Computed values

LuAl2N3 (lutetium aluminum nitride) in Imm2, no. 44; HSEsol; lowest optical phonon at the zone centre (negative if imaginary): 161.9 cm⁻¹
CoNiGe (cobalt nickel germanide) in Pnma, no. 62; r²SCAN; formation energy: -0.1 eV per atom
intermetallic ScHfIr2 in P4/mmm, no. 123; GGA-PBEsol; lowest optical phonon at the zone centre (negative if imaginary): 83.28 cm⁻¹; resistivity from phonons at 300 K (in the basal plane): 20.99 μΩ cm; resistivity from phonons at 300 K (along c): 7.158 μΩ cm; electron-phonon coupling constant λ: 0.361; electrons' mean free path at 300 K: 12.44 nm
TlPbIrO4 (thallium lead iridium oxide) in Imma, no. 74; r²SCAN; calculated band gap with spin-orbit coupling: 0.00 eV
film of monoclinic Ga2O3(100) on Si(100); r2SCAN+rVV10; shortest distance across: 1.64 Å
Ag5Se2Cl in C2/m, no. 12; HSE; electron effective mass: 0.24 electron masses
HfAs2O7 in P21/c; HSE; calculated least direct gap: 6.25 eV; calculated band gap with spin-orbit coupling: 6.25 eV; calculated least direct gap with spin-orbit coupling: 6.25 eV
CoP (cobalt monophosphide) in Pnma, no. 62; HSEsol; spin moment of Co: 0.38 μB
RbAlO2 (rubidium aluminate) in I-42d, no. 122, (110)-oriented surface, film thickness 15.8 Å; r²SCAN; surface energy: 1.3 J/m²
ordered K2AgAs0.5P0.5 in Amm2, no. 38; r2SCAN+rVV10; field gradient Vzz (P): -2.65 ×10²¹ V/m²; field gradient's asymmetry (P): 0.47
SbF3 (antimony(III) fluoride) in Ama2, no. 40; PBE0; lattice constant a: 7.165 Å; lattice constant b: 7.725 Å; lattice constant c: 5.153 Å; vs observed: a = 7.26, b = 7.46, c = 4.95 Å (diffraction, on the paper's own axes)
Sc2GaGe (scandium gallium germanide) in Amm2, no. 38; r²SCAN; states at the Fermi level per eV per atom of its element (Sc 3d): 0.94; states at the Fermi level per eV per atom of its element (Ga 4s): 0.011; states at the Fermi level per eV per atom of its element (Ga 4p): 0.28; states at the Fermi level per eV per atom of its element (Ge 4s): 0.007; states at the Fermi level per eV per atom of its element (Ge 4p): 0.16
C9H18ClN in P21, no. 4; HSE; calculated band gap: 6.7 eV
W2Ta2Ba3K2O15 in P-3m1, no. 164, temperature: 300; Boltzmann equation in PET-MAD, on a structure that the potential relaxed and DFT didn't; mean lattice thermal conductivity at 300 K by the Boltzmann equation in a learned potential: 2.35 W/(m K); lattice thermal conductivity in its best direction at 300 K by the Boltzmann equation in a learned potential: 3.10 W/(m K); lattice thermal conductivity in its worst direction at 300 K by the Boltzmann equation in a learned potential: 0.84 W/(m K); ratio of the best direction's lattice thermal conductivity to the worst's at 300 K by the Boltzmann equation in a learned potential: 3.69; mean lattice thermal conductivity with one isotope of each element at 300 K by the Boltzmann equation in a learned potential: 2.39 W/(m K); mean width of the phonons, as a share of their frequency, at 300 K by the Boltzmann equation in a learned potential: 2.49 %
CdCON2H4Cl2 in P-1, no. 2, O vacancy; r2SCAN+rVV10 with HSE06 band edges (remark: further charges may be stable); transition level above valence band (+2/0): 1.43 eV; transition level below conduction band (+2/0): 3.82 eV
amorphous SiO2/largely crystalline HfO2 with a layer of Lu-Ga oxide containing 75% Lu and 25% Ga; r²SCAN (remark: a learned potential made the glass); threshold shift: -0.138 V; added thickness: 2.367 Å; energy per cation from its crystalline oxide: 0.207 eV
intermetallic Sr2RhPtGa4 in Amm2, no. 38; r²SCAN (remark: metallic, and in good metals electrons carry most of the heat); bulk over shear modulus: 2.22; longitudinal sound speed: 3.72 km/s; transverse sound speed: 1.97 km/s; mean sound speed: 2.20 km/s; Debye temperature: 236 K; minimum lattice thermal conductivity: 0.55 W/(m K)
Sr3Pt7Zn2 in R-3m; r²SCAN; states at the Fermi level per eV per atom of its element (Sr 4d): 0.25; states at the Fermi level per eV per atom of its element (Pt 5d): 0.39; states at the Fermi level per eV per atom of its element (Zn 3d): 0.011
PbAsF7(101) surface in P-1, no. 2, F termination above Pb and F, from the bulk band edges; HSE; surface ionization energy: 8.9 eV
KGe3As3 in Pnma, no. 62, T = 600 K; r2SCAN+rVV10; median speed (heat carriers along the worst direction): 0.72 km/s; median lifetime (heat carriers along the worst direction): 7.1 ps
Fe4CoPd2Ni in I4/mmm; SevenNet-l3i5 (machine-learned potential); volume: 13 Å³ per atom
Ba3Ag2Cd2As4 (barium silver cadmium arsenide) in P-3m1, no. 164; GGA-PBEsol; density: 6.516 g/cm³; mean distance to the nearest neighbour: 2.858 Å; lattice constant a: 4.540 Å; lattice constant c: 16.45 Å; mean distance from the Ag site to its 3 nearest neighbours: 2.621 Å
LiPrO2 (lithium praseodymium oxide) in P21/c, no. 14, Mg-on-Pr substitution, at the chemical potential limit most favorable to the defect; r2SCAN with HSE06 band edges; formation energy with Fermi level in mid gap: 0.83 eV
Rb3Li2ScF9 (rubidium lithium scandium fluoride) in P-3m1, no. 164; r²SCAN; volume: 14 Å³ per atom
film of Cs2Se3(110) on CuInSe2(101); r2SCAN+rVV10; work of separation: 0.490 J/m²; shortest distance across: 2.59 Å; interface dipole: -1.64 eV
C16H20MnN2O18 in P-1, no. 2; HSE; sizes of the largest moments within atomic spheres (Mn): 4.27 μB
Ca2BiCrO6 (calcium bismuth chromium oxide) in Cmc21, no. 36; r2SCAN+U; rms displacement along one axis at 0 K (Ca): 0.050 Å; rms displacement along one axis at 0 K (Bi): 0.031 Å; rms displacement along one axis at 0 K (Cr): 0.041 Å; rms displacement along one axis at 0 K (O): 0.062 Å
intermetallic AcMg2In2 in I4/mmm, no. 139; r²SCAN; field gradient Vzz (In): 2.87 ×10²¹ V/m²; field gradient's asymmetry (In): 0.00; quadrupole coupling size (In): 53.6 MHz; highest NQR line (In): 8.93 MHz
Ga2Al4N3As3 in P3m1, Hg substituting for Al (next to 4 As), 1 in 12; PET-MAD-S 1.6 (machine-learned potential); substitution energy: 1.8 eV
Mn2VGe (manganese vanadium germanide) in Fm-3m, no. 225; r²SCAN; interband ε2 (3 eV): 21; interband ε2 (5 eV): 11
CaLaRhCu in Amm2; r²SCAN; mean Bader basin volume (Ca): 15.1 Å³; mean Bader basin volume (La): 25.3 Å³; mean Bader basin volume (Rh): 30.7 Å³; mean Bader basin volume (Cu): 24.3 Å³
Ir3Si2 in R-3c, (10-14) surface; r²SCAN; work function: 4.9 eV